- CaYCuGa (space group F-43m, No. 216): HSEsol min. optical phonon freq. at Γ (imag. as negative) 72.12 cm-1
- Ba2LaZnSe5 (space group Cmc21): r2SCAN+rVV10 average Bader volume of Ba 26.8 Å³, average Bader volume of La 22.1 Å³, average Bader volume of Zn 14.7 Å³, average Bader volume of Se 35.5 Å³
- Sr2Pd3ZnAs4 (space group P-4m2): r²SCAN worst-axis resistivity scaling figure of merit ρ0 × λ 58.5 ×10⁻¹⁶ Ω m²
- HfZrZn (space group Fmmm, No. 69): r²SCAN K0 111 GPa
- In3GaP2Sb2 (space group C2/m, No. 12): r²SCAN (remark: without LO-TO splitting) highest-frequency Γ mode without LO–TO splitting 224 cm-1
- LaPd12 (space group I4/mmm, No. 139): r²SCAN second-order elastic constant C11 241 GPa, second-order elastic constant C12 111 GPa, second-order elastic constant C13 125 GPa, second-order elastic constant C33 213 GPa, second-order elastic constant C44 40.7 GPa, second-order elastic constant C66 25.8 GPa
- BaLaMgSbO6 (space group F-43m), electrons: r2SCAN+SOC (remark: The electrons are so heavy that they may hop rather than move in bands, which the calculation assumes) S (300 K, doping 1e+18 cm⁻³) -938 uV/K, S (300 K, doping 1e+19 cm⁻³) -739 uV/K, S (300 K, doping 1e+20 cm⁻³) -541 uV/K, S (300 K, doping 1e+21 cm⁻³) -341 uV/K
- BaRhH3 (space group C2221, No. 20): r²SCAN hole effective mass along [100] 0.33 m0, hole eff. mass (c direction) 2.4 m0, effective mass of holes in the b direction 21 m0
- cubic La(100) deposited on rhombohedral Ti5Al2C3(0001): r2SCAN+rVV10 work of separation 2.40 J/m², shortest nearest-neighbor distance across the interface 2.70 Å, contact potential difference Φ(film) − Φ(substrate) -1.97 eV
- V2AlO (space group P63/mmc, No. 194): SCAN calculated E_gap 0.0 eV
- EuCa2Sn4 (space group Immm, No. 71): r²SCAN average volume per atom 31 Å^3/atom
- PtSeS (space group C2/m, No. 12): r2SCAN+rVV10 electron effective mass along b 0.39 m0, electron effective mass at 6° from [10−1] 0.49 m0, electron effective mass at 27° from [101] 0.52 m0
- Y3Ni4Sn2 (space group C2/m, No. 12): r²SCAN average Bader volume of Y 16.3 Å³, average Bader volume of Ni 18.4 Å³, average Bader volume of Sn 25.7 Å³
- Rb2BaPaS4 (space group P2/m, No. 10): r2SCAN+rVV10 formation energy relative to the convex hull 16 meV/atom, atomization energy per atom 4.80 eV/atom, ρ_calc 4.44 g/cm³, formation energy with SOC -1.919 eV/atom
- K2ZnTe2 (space group Ibam, No. 72): derived from HSE06, and from the study of self-trapping (r2SCAN, with the carrier's self-interaction removed), with any spin-orbit correction calculated bandgap with any SOC correction, minus the depth of the hole polaron level 2.04 eV
- P-6m2 TaN(11-20) on P-3m1 ZrS2(0001): r2SCAN+rVV10 shortest nearest-neighbor distance across the interface 2.44 Å, dipole potential step across the interface -0.73 eV
- Y4Rh2InGe4 (space group C2/m): r²SCAN ΔEf -1.0 eV/atom
- Pd4CuIn3 (space group P4/mmm): r²SCAN occupation n_5p per In atom 2.1, DOS-weighted average of E − EF over occupied In 5p states -3.93 eV
- SrYCuS3 (space group Cmcm, No. 63): LDA average volume per atom 20 Å^3/atom
- ScInPbCl6 (space group P312, No. 149): GGA-PBEsol ΔEf -1.6 eV/atom
- Ni9O14 (space group C2/m), temperature: 300: r2SCAN+U four-phonon scattering fraction for heat-carrying modes at 300 K from the Boltzmann transport equation with r2SCAN+U 3.5 %, MFP above which phonons contribute half of κL at 300 K from the Boltzmann transport equation with r²SCAN+U 48.9 nm
- C2H8MnN10 (space group P21, No. 4): r2SCAN+rVV10 shifted to the HSE06 gap long-wavelength index of refraction 1.84, high-frequency dielectric constant 3.37, n(589 nm) 1.89, long-wavelength birefringence 0.422, birefringence Δn at 589 nm 0.464, νd 22
- RuAl2 (space group Fddd, No. 70): r²SCAN K0 184 GPa
- Ca2N (space group R-3m): revPBE+D3 K0 38 GPa [observed: bulk modulus = 45 GPa (synchrotron powder XRD in a diamond-anvil cell at room temperature)]
- BF2 (space group P21/c, No. 14), at 1 GPa: PBE0 calculated direct band gap 7.587 eV
- KSmPdO3 (space group C2/m, No. 12): r²SCAN occupation n_2p per O atom 5.0, barycentre of the filled part of the O 2p band referenced to the valence band edge Ev -2.88 eV
- CrP2S6 (space group R3): r2SCAN+rVV10 average Bader volume of Cr 9.9 Å³, average Bader volume of P 10.9 Å³, average Bader volume of S 25.8 Å³
- Pt2Ge/AlGaSb2(001) stack: r²SCAN specific interface energy γi -0.602 J/m²
- C20H34N4O18U2 (space group P-1): r2SCAN+rVV10 K0 18 GPa